DFT results

## zinc-blende gallium(III) nitride, -2% biaxial strain in the (110) plane
r2SCAN meta-GGA results
calculated smallest direct gap: 2.203 eV
lab value: unstrained GaN (cubic, F-43m): band gap = 3.3 eV

## In3AlGa2P3Sb3 in P31m, on the lattice of In3AlGa2As3Sb3
r2SCAN meta-GGA results
remark: doubtful: the gap is so narrow that the bands may be crossed or inverted
calculated smallest direct gap: 0.127 eV

## AgCuIn₂S₄ in I4̄, No. 82
HSE06 hybrid DFT results
calculated smallest direct gap: 1.318 eV

## wolframite-type gallium orthoniobate
GW (G₀W₀@PBEsol) results
calculated smallest direct gap: 4.907 eV

## marcasite-type iron diselenide, +3% biaxial strain in the (010) plane, other dimensions held
r2SCANh results
calculated smallest direct gap: 1.952 eV

## CdLiO₂Rb in C2/m, No. 12, +3% biaxial strain in the (001) plane
DFT-LDA results
calculated smallest direct gap: 1.198 eV

## AuGaTe₂ in I4̄2d, No. 122, +1.2% uniaxial strain along [110]
HSE06 hybrid DFT results
calculated smallest direct gap: 0.270 eV
energy relative to the unstrained cell: 0.768 meV/atom
uniaxial stress, positive in tension: 0.671 GPa

## ordered Mg₀.₂₅Zn₀.₇₅O in I4̄2m, No. 121, +0.5% uniaxial strain along [100]
GW (G₀W₀@HSE06) results
calculated smallest direct gap: 3.802 eV
lab value: Mg0.25Zn0.75O (alloy, P63mc): band gap = 3.83 eV (film, optical absorption)

## AlNbO₆Pb₂ in Amm2, No. 38, on the lattice of ScPb2NbO6
DFT-LDA results
calculated smallest direct gap: 2.405 eV

## Be₂S₃TeZn₂ in Cm, No. 8
rMS-RPBEl results
calculated smallest direct gap: 1.665 eV

## chalcopyrite zinc tin diphosphide in I4̄2d, No. 122
HSE06 hybrid DFT results
calculated smallest direct gap: 1.708 eV
lab value: band gap = 1.45 eV (298 K)

## chalcostibite copper antimony disulphide, +3% uniaxial strain along [100], other dimensions held
DFT-LDA results
calculated smallest direct gap: 0.605 eV
lab value: unstrained CuSbS2 (orthorhombic chalcostibite, Pnma): smallest direct gap = 1.41 eV (powder, UV-VIS-NIR diffuse reflectance)

## rutile titania, at 2.5 GPa
HSE06 hybrid DFT results
calculated smallest direct gap: 3.453 eV
lab value: TiO2 (rutile, P42/mnm) at ambient pressure: smallest direct gap = 3.2 eV

## Cd₂MgTe₄Zn in R3m, No. 160
HSE06 hybrid DFT results
calculated smallest direct gap: 1.840 eV

## Mg2SeTe in I-42d
HSE03 results
calculated smallest direct gap: 3.023 eV

## BeLi₂S₄Sn in I4̄, No. 82
HSE12s results
calculated smallest direct gap: 3.762 eV

## ordered ZnS₀.₂₅Te₀.₇₅ in Amm2, No. 38
HISS+SOC results
calculated smallest direct gap: 1.484 eV

## CdHg2Zn2Te5 in C2, (100) surface, 5.0 Å film
HSE06 hybrid DFT results
calculated smallest direct gap: 2.840 eV

## KLaO₆Sn₂ in Imm2, No. 44
r2SCAN meta-GGA results
calculated smallest direct gap: 2.558 eV

## Cu2CdTiS2Te2 in Fmm2, at 2 GPa
DFT (PBEsol) results
remark: doubtful: the gap is so narrow that the bands may be crossed or inverted
calculated smallest direct gap: 0.343 eV

## BaCu2HfS4 in I222, -2.4% uniaxial strain along [100]
DD-RSH-CAM results
calculated smallest direct gap: 3.261 eV

## BZO in C222₁, No. 20, on the lattice of BaTiO3
RS-DDH results
calculated smallest direct gap: 5.126 eV
lab value: unstrained BaZrO3 (cubic perovskite, Pm-3m): smallest direct gap = 4.89 eV (UV-visible transmittance)

## Ga2Al4P5As in P3m1
HSE06 hybrid DFT results
calculated smallest direct gap: 2.545 eV

## ordered Sc₀.₅In₀.₅N in P3m1, No. 156, -4.5% uniaxial strain along [1-100]
DFT (PBEsol) results
calculated smallest direct gap: 1.277 eV